{"compound": "C2Co11NiZn4", "space_group": "I4mm", "method": "PBEsol", "mean atomic volume [Å3/atom]": 10.4}
{"compound": "Ge3Si", "space_group": "Pmc2_1", "method": "HSE06", "mean atomic volume [Å3/atom]": 22.1}
{"compound": "S2V3", "space_group": "I4/mmm", "method": "r²SCAN+rVV10", "mean atomic volume [Å3/atom]": 14.6}
{"compound": "fcc copper", "system": "+3% uniaxial strain along [001]", "method": "EAM (force field)", "mean atomic volume [Å3/atom]": 11.9, "observed": "unstrained Cu (Fm-3m): volume = 11.81 Å³/atom (diffraction)"}
{"compound": "Hf3Ir5", "space_group": "Cmmm", "method": "r2SCAN", "mean atomic volume [Å3/atom]": 16.4}
{"compound": "Mg3InGe8", "space_group": "R-3m", "method": "HISS", "mean atomic volume [Å3/atom]": 21.4}
{"compound": "Br3Cs4N2", "space_group": "C2/c", "method": "r²SCAN+rVV10", "mean atomic volume [Å3/atom]": 40.6}
{"compound": "scandium polonide (ScPo)", "space_group": "P6_3/mmc", "method": "SCAN", "mean atomic volume [Å3/atom]": 27.7, "observed": "volume = 26.50 Å³/atom (diffraction)"}
{"compound": "MnP-type nickel monosilicide", "method": "SevenNet-l3i5 (machine-learned potential)", "mean atomic volume [Å3/atom]": 12.2, "observed": "volume = 12.09 Å³/atom (diffraction)"}
{"compound": "Ba5Zn6", "space_group": "Cmmm", "method": "r2SCAN", "mean atomic volume [Å3/atom]": 33.2}
{"compound": "Cr8HfNb3", "space_group": "P3m1", "method": "r2SCAN", "mean atomic volume [Å3/atom]": 14.0}
{"compound": "Ag2Bi2SeS3", "space_group": "Imm2", "method": "r2SCAN", "mean atomic volume [Å3/atom]": 23.2}